First-principles data

crystal, space group, experiment, method, result
SrGe2Se3, P-3m1, -, r²SCAN+rVV10, wavenumber of the lowest optical phonon at the Γ point -71 cm^-1; highest Γ-point phonon frequency including LO–TO splitting 208 cm^-1
CsCl-type LiHg, Pm-3m, volume 17.76 Å³/atom (diffraction), PET-OMAD-S (machine-learned potential), mean atomic volume 17.2 Å^3/atom